Compound  Space group  System  Functional  Result  measured
LiYI3  P21/m  -  r2SCAN+rVV10  nearest-neighbour Li–I distance 2.74 Å; nearest-neighbour Y–I distance 3.08 Å  -
monoclinic NiPt₃Si₄ (001)  P2₁/m  outermost layer Si, subsurface Pt, Pt, Si, Si and Ni  DFT-r2SCAN  outward displacement of the outermost Si atoms relative to the slab centre -0.06 Å  -
tetragonal Ba₄Au  I4₁/amd  -  DFT-r2SCAN  Vzz(Ba) -2.90 ×10²¹ V/m²; magnitude of CQ(Ba) 16.6 MHz; highest ν_NQR(Ba) 8.61 MHz  -
Zr2TaSe6  R-3  sheet, 2 layers  r2SCAN+rVV10+SOC  energy of cleavage 0.36 J/m2  -
CoTiO3  R-3  (10-14) surface, ending in O over 2 O  r2SCAN+U  outward displacement of the outermost O atoms relative to the slab centre -0.06 Å  -
trigonal Zr₃Pt₂NiGe₃  P3m1  -  DFT-HSE06  volume 18.5 Å3/atom  -
trigonal MnNi₃Ga₂  P3̄m1  -  AM05  calculated VBM–CBM gap 0.00 eV  -
RbSiH5  Ima2  -  DFT-r2SCAN  CBM effective mass 0.50 mₑ  -
MgNi2In  P4/mmm  neutral Mg-on-Ni antisite, 32-atom cell  r2SCAN+rVV10  density of states within about 0.4 eV of the Fermi energy 0.497 states/eV per atom  -
monoclinic BiAsO₃  P2₁/c  -  DFT-HSE06  calculated VBM–CBM gap 3.29 eV  -
tetragonal Fe₂Ni₉Zn  P4/mmm  -  DFT-r2SCAN  net magnetic moment μ 0.98 μ_B/atom  -
scheelite-type BaMoO4  I41/a  Ba migration by the interstitial mechanism, charge: 2, path: the easiest  HSE06 on a learned potential's paths  diffusion energy barrier 0.16 eV  -
cubic TmBe₁₃  Fm3̄c  -  DFT-r2SCAN  Vzz(Tm) 0.00 ×10²¹ V/m²  -
monoclinic InGa₂As₂Sb  Cm  -  DFT-HSE06  volume 26.8 Å3/atom  -
orthorhombic CaMgRh  Pnma  -  DFT-r2SCAN  imaginary part of the interband dielectric function at 0.5 eV 53; imaginary part of the interband dielectric function at 0.75 eV 41; imaginary part of the interband dielectric function at 1 eV 32; imaginary part of the interband dielectric function at 1.25 eV 28; imaginary part of the interband dielectric function at 1.5 eV 24; imaginary part of the interband dielectric function at 2 eV 16  -
orthorhombic La₂Rh₃Ga₅  Ibam  -  DFT-r2SCAN  Vzz(La) 4.07 ×10²¹ V/m²; electric field gradient asymmetry η at the lanthanum nucleus 0.46; magnitude of CQ(La) 20.3 MHz; highest ν_NQR(La) 4.24 MHz  -
monoclinic ordered Si₂.₅Ge₁.₅C  Cm  at 12 GPa  AM05  density of states within about 0.2 eV of the Fermi energy 0.087 states/eV per atom  -
orthorhombic BaCrTe₃  Pbcm  -  r2SCAN+rVV10  saturation magnetization 0.25 T; spin polarization P at the Fermi energy 55 %  -
MgCr2O4  Cmcm  -  vdW-DF3-opt2  calculated min. direct gap 1.49 eV  MgCr2O4 (Fd-3m): optical gap = 1.95 eV (nanostructure, diffuse reflectance)
tetragonal Ba(PF₆)₂ (barium hexafluorophosphate)  P4̄m2  -  r2SCAN+rVV10  ∂Eg/∂p 110 meV/GPa; calculated band gap volume deformation potential -1.92 eV; calculated slope of the minimum direct gap vs. ln(V/V0) -1.95 eV; modulus of hydrostatic compression 17.4 GPa  -
NiAs-type IrSn  -  -  DFT (LDA)  density of states within about 0.4 eV of the Fermi energy 0.424 states/eV per atom  -
C4H12Cl4Se2Te  P21/c  -  r2SCAN+rVV10  volume 14.0 Å3/atom  volume = 14.16 Å³/atom (100 K, diffraction)
Bi4Ta2O11  P-1  at 300 K  DFT-r2SCAN  median mean free path Λ of thermal energy carriers 9.1 nm; median group velocity vg of the heat carriers 1.7 km/s; median relaxation time τ of the heat carriers 5.3 ps  -
rhombohedral YFe  R3̄m  -  DFT-r2SCAN  heat of formation 0.14 eV per atom  -